EAM (force field) gives Ag (Fm-3m) a mean atomic volume of 17.1 A^3/atom. Experimentally, it has a volume of 16.87 Å³/atom (diffraction).

r2SCAN meta-GGA predicts that Li9Zn2P2F7 (Cmcm) has a mean atomic volume of 10.7 A^3/atom.